First-principles data

When Sr₂Zn₂In₄SnPb [P4mm] (1:1 superlattice) is calculated with GGA-PBEsol, the volume is 26.4 Å³ per atom.

We ran r²SCAN on Y₃Ru₂Ge₇ [Cmmm] and found that its volume is 19.5 Å³ per atom.

We ran GGA-PBEsol on the (0 1 0) face of AgInTe₂ [Pna2₁] (film thickness 13.6 Å) and found that its surface energy is 0.25 J/m².

When Li₃SmDy₂Se₆ [C2/m] is calculated with r²SCAN, the mean Bader charge (Li) is 0.91 e, the mean Bader charge (Sm) is 1.87 e, the mean Bader charge (Dy) is 1.88 e and the mean Bader charge (Se) is -1.40 e.

When MnCrVS₄ [Cm] is calculated with r²SCAN, the magnetic moment is 0.00 μB per atom.

When 2H-WS₂ is calculated with r²SCAN+D4, the shear modulus is 41 GPa and the Young's modulus is 100 GPa. In experiments on WS2 (P63/mmc), the Young's modulus is 302.4 GPa (monolayer).

We ran r²SCAN on RbNbF₆ [R3̄] and found that its isochoric specific heat at 298 K is 0.574 J/(g K).

We ran r²SCAN on Ru₄RhGa₅ [P4/mmm] and found that its magnetic moment is 0.04 μB per atom.

When tetradymite-type Sb2Te2Se [R-3m] is calculated with HSE06, the calculated band gap is 0.18 eV. When it is measured, the band gap is 0.34 eV (296 K, optical transmission).

We ran HSE06 on PbTiSnO6 [Pca21] and found that its calculated band gap is 2.59 eV.

We ran HSE06 on the (0 0 1) face of TaPt₂Pd [Pmmn] (film thickness 14.5 Å) and found that its work function is 5.13 eV.

When orthorhombic Ag₃Sn (001) on cubic Si (100) is calculated with r²SCAN+rVV10, the shortest distance across is 2.58 Å and the interface dipole is -0.457 eV.